DFT results

Formula  Space group  Case  Method  Remark  Highest phonon wavenumber at q = 0 (without LO–TO splitting) [cm-1]  experiment
LaPdAsF  P4/nmm  -  PBEsol  without LO-TO splitting  250  -
CsYIn2Br6  R3  -  PET-OMat-S (machine-learned potential)  without LO-TO splitting  168  -
Hg6ZnS2Se5  R3m  +2.25% shear strain between [0001] and [1-100]  Stillinger-Weber (force field)  without LO-TO splitting  340  -
Pb2Zn3S2Se3  Imm2  -  PBEsol  without LO-TO splitting  288  -
h-BN  P63/mmc  +4.5% shear strain between [0001] and [1-100]  rev-vdW-DF2  doubtful: the differences between the cells may be largely numerical noise or rounding; without LO-TO splitting  1351  unstrained BN (hexagonal layered (h-BN), P63/mmc): highest zone-centre phonon 1365 cm⁻¹ (powder, Raman spectroscopy)
Y6TeO12  R-3  -  r2SCAN  without LO-TO splitting  702  -
Ti5CuAl4  P4/mmm  -  PET-OMat-S (machine-learned potential)  without LO-TO splitting  298  -
Sr2NiCuSb2  P-6m2  -  SevenNet-l3i5 (machine-learned potential)  without LO-TO splitting  168  -
BaMgPd2  R-3m  -  SOGGA  without LO-TO splitting  291  -
MnCo4Ga5  P4/mmm  -  PET-OMat-S (machine-learned potential)  without LO-TO splitting  246  -
TiSnPtS6  R3  at 4 GPa  rVV10  without LO-TO splitting  324  -
GeSb2Se4  R-3m  -  r2SCAN+rVV10  has imaginary modes; without LO-TO splitting  210  -
BeZnCd4Te6  Cm  -  r2SCAN  without LO-TO splitting  403  -
SnF4  C2/c  at 2 GPa  PET-OMat-S+D3(BJ) (machine-learned potential)  without LO-TO splitting  513  -
KBa7Fe2Ti3Nb3O24  R3m  -  PBEsol+U  without LO-TO splitting  791  -
Fe3CoNi  R3m  -  EAM (force field)  not the ground state; without LO-TO splitting  279  -